Task: estimate the r²SCAN+rVV10 with HSE06 band edges result for Fm-3m Ir(110) on C2/m Sc2Si2O7(110) (remark: this method failed a lab check: a barrier's change between two metals on one substrate).
Answer: n-type Schottky barrier height 2.35 eV and p-type Schottky barrier height 4.03 eV

Task: estimate the r²SCAN+rVV10 result for the lithium indium antimonide LiInSb₂ (space group Pca2₁).
Answer: mass per unit volume 5.35 g/cm³, decomposition energy (negative if stable) 111 meV per atom and atomization energy per atom 2.69 eV per atom

Task: estimate the r²SCAN with HSE06 band edges result for InP(110) contacted by Pt₂Ge (remark: this method failed a lab check: a barrier's change between two contacts on one III–V crystal; this method failed a lab check: a barrier's change between two nitrides or other such compounds on Si or Ge).
Answer: n-type Schottky barrier height 0.38 eV and p-type Schottky barrier height 0.96 eV

Q: What does r²SCAN + spin-orbit coupling give for electrons in the conduction band of α-Zr₂O(PO₄)₂?
A: The Seebeck coefficient at 300 K and a carrier concentration of 1e+18 cm⁻³ is -646 uV/K, the Seebeck coefficient at 300 K and a carrier concentration of 1e+19 cm⁻³ is -448 uV/K, the Seebeck coefficient at 300 K and a carrier concentration of 1e+20 cm⁻³ is -250 uV/K and the Seebeck coefficient at 300 K and a carrier concentration of 1e+21 cm⁻³ is -62 uV/K.

Task: estimate the r²SCAN + spin-orbit coupling result for the chromium manganese silicide Cr₂MnSi (space group Immm).
Answer: MAE per unit volume 0.39 MJ/m³ and magnetocrystalline energy 0.054 meV per magnetic atom

Task: estimate the r²SCAN result for Ba2CaY2C3 (space group P-1).
Answer: enthalpy of formation -0.22 eV per atom

Q: What does r²SCAN give for the W-Mo compound W₃Mo (space group Cmcm)?
A: The ε″ (interband, 0.5 eV) is 29, the ε″ (interband, 0.75 eV) is 31, the ε″ (interband, 1 eV) is 23, the ε″ (interband, 1.25 eV) is 19, the ε″ (interband, 1.5 eV) is 20 and the ε″ (interband, 2 eV) is 25.

Q: What does r²SCAN+U+rVV10 give for the potassium iron chloride KFe₂Cl₆ (space group P1̄)?
A: The EFG tensor eigenvalue V_zz for K is -0.83 ×10²¹ V/m², the asymmetry parameter of the electric field gradient at K is 0.78, the abs(C_Q) for K is 1.21 MHz and the maximum potassium nuclear quadrupole resonance (NQR) frequency is 0.666 MHz.

Q: What does r²SCAN give for Ca2Ag4InGa3 (space group P-4m2)?
A: The color coordinate L* is 90, the CIE 1976 a* coordinate is -5, the CIE b* is 13 and the C* value in CIELAB color space is 14.

Task: estimate the r²SCAN+rVV10 result for Ta(110)/Ti-terminated PbTiO₃(100).
Answer: interface distance d_int 1.63 angstrom

Task: estimate the r²SCAN result for the calcium tantalum sulfide CaTa₃S₆ (space group P6₃/mcm).
Answer: R(450 nm) 38 %, R(550 nm) 30 %, R(633 nm) 30 % and R(650 nm) 29 %

Task: estimate the r²SCAN+U result for the lithium chromium oxide Li₃CrO₄ (space group P2₁2₁2₁).
Answer: V/N 10.6 Å³/atom

Q: What does r²SCAN+U give for YBiFe6(BO3)8 (space group P2)?
A: The EFG tensor eigenvalue V_zz for Y is -5.23 ×10²¹ V/m², the asymmetry parameter of the electric field gradient at Y is 0.05, the EFG tensor eigenvalue V_zz for Bi is -11.9 ×10²¹ V/m², the asymmetry parameter of the electric field gradient at Bi is 0.10, the abs(C_Q) for Bi is 122 MHz and the maximum bismuth nuclear quadrupole resonance (NQR) frequency is 20.3 MHz.

Q: What does r²SCAN give for the Ba-Au-In compound Ba₄Au₂In (space group Cmmm)?
A: The unscreened Drude plasma energy is 2.84 eV, the minimum unscreened plasma energy over polarizations is 2.50 eV, the lowest-energy plasmon is 8.64 eV, the plasmonic figure of merit −ε′/ε″ at 633 nm is 0.63, the solar absorptance of an opaque sample is 47 % and the luminous transmittance T_lum for a 10 nm thin film is 52 %.

Q: What does r²SCAN, from the optical spectrum give for N1 Nb4 O3 (space group Pm3̄m)?
A: The plasma frequency of the Drude term is 4.49 eV.

Q: What does r²SCAN give for Cr4InAlC2 (space group P-6m2)?
A: The μ_0M is 0.056 T and the P(E_F) is 30 %.

Task: estimate the r²SCAN result for a randomly mixed alloy of CuGaₓFe₁₋ₓS₂ (x = 0.5) (space group I4̄2d).
Answer: ΔE_mix 7.3 meV per atom, interaction parameter Ω 0.117 eV per shared site, net spin magnetization 0.00 μ_B/atom, mass per unit volume 4.31 g/cm³ and volume in excess of the Vegard's law prediction 0.4 %

Task: estimate the r²SCAN result for NiAs-type MgS.
Answer: shear modulus μ 49 GPa and elastic modulus 121 GPa

Q: What does HSE06+BSE give for the strontium vanadium oxide Sr₃V₂O₈ (space group C2) (-1.6% biaxial strain in the (001) plane)?
A: The electron–hole binding energy of the lowest direct excitonic state is 1.841 eV, the excitation energy of the lowest-lying bright excitonic state is 3.925 eV and the n(589 nm) with excitonic effects is 2.014.

Task: estimate the r²SCAN+rVV10 result for C20H17ClN2O4 (space group P1).
Answer: V/N 9.5 Å³/atom
In the lab, it shows a volume of 10.29 Å³/atom (296 K, diffraction).

Q: What does PBEsol give for Cs3SO4H (space group P-43m) (on the lattice of Cs3SO4F)?
A: The elastic stiffness coefficient c44 is 11.32 GPa, the Poisson's ratio from the Hill-averaged bulk and shear moduli is 0.285, the aggregate compressional wave velocity V_P is 3.148 km s⁻¹, the isotropic aggregate V_S is 1.727 km s⁻¹ and the θ_D^el is 202.5 K.

Task: estimate the RPA@r²SCAN result for 1T-SnSe2 (space group P-3m1).
Answer: structural energy difference relative to the I4/mcm form -187.7 meV per atom

Q: What does r²SCAN give for orthorhombic ErMnO₃?
A: The calculated E_gap is 0.00 eV.
Experiment gives ErMnO3 (hexagonal, P63cm) a band gap of 1.6 eV (approximate value, p-type).

Task: estimate the r²SCAN result for Be1 Ge1 Li2 O4 (space group I4̄).
Answer: m_h (∥ ab) 2.7 mₑ and m_h* along c 2.2 mₑ

Q: What does r²SCAN + spin-orbit coupling give for hole transport in tin tungsten oxide SnW₂O₈ (space group P2/c) (remark: The holes are so heavy that they may hop rather than move in bands, which the calculation assumes)?
A: The Seebeck coefficient at 300 K and a carrier concentration of 1e+18 cm⁻³ is 792 uV/K, the Seebeck coefficient at 300 K and a carrier concentration of 1e+19 cm⁻³ is 593 uV/K, the Seebeck coefficient at 300 K and a carrier concentration of 1e+20 cm⁻³ is 395 uV/K and the Seebeck coefficient at 300 K and a carrier concentration of 1e+21 cm⁻³ is 200 uV/K.

Q: What does r²SCAN give for Ba2 H1 O3 Sc1 (space group I4mm) (at 300 K)?
A: The median mean free path Λ of thermal energy carriers is 59 nm, the median group velocity of heat-carrying phonons is 2.7 km s⁻¹ and the median relaxation time of heat-carrying phonons is 21 ps.

Q: What does HSE06 give for interstitial F in amorphous Ga2O3 (mean over sites) (remark: this method failed its lab check; a learned potential made the glass)?
A: The (0/-1) CTL above the VBM is 1.03 eV and the (0/-1) CTL below the CBM is 2.72 eV.

Task: estimate the r²SCAN+rVV10 result for S1 Ta1 Te1 (space group P2₁/m).
Answer: exfoliation energy (E_exf) 24.3 meV/Å^2 and non-dispersion part of the exfoliation energy 4.92 meV/Å^2

Q: What does r²SCAN shifted to the HSE06 gap + spin-orbit coupling give for the K-Mg-Bi compound KMgBi (space group P4/nmm)?
A: The calculated optical absorption onset relative to E_g is 0.19 eV, the direct absorption onset at α = 10 μm⁻¹ is 1.89 eV, the coefficient of direct absorption for 589 nm light is 14 per μm and the ideal solar cell efficiency η (thickness L = 0.5 μm, direct absorption) is 13.0 %.

Task: estimate the r²SCAN result for the cerium ruthenium hydride CeRuH₆ (space group R3̄m).
Answer: energy spacing of the two uppermost valence bands 0.30 eV

Task: estimate the r²SCAN+rVV10 with HSE06 band edges result for a Hf dopant on a La site (Hf_La) in rocksalt LaP.
Answer: (+1/0) CTL above the VBM 0.12 eV and (+1/0) CTL below the CBM 0.00 eV

Q: What does optB86b-vdW give for B1 F7 S1 (space group F23)?
A: The enthalpy of formation is -2.22 eV per atom.
Measurements on B1 F7 S1 (phase not stated) find a formation enthalpy of -2025 kJ/mol, or -2.332 eV/atom (298 K).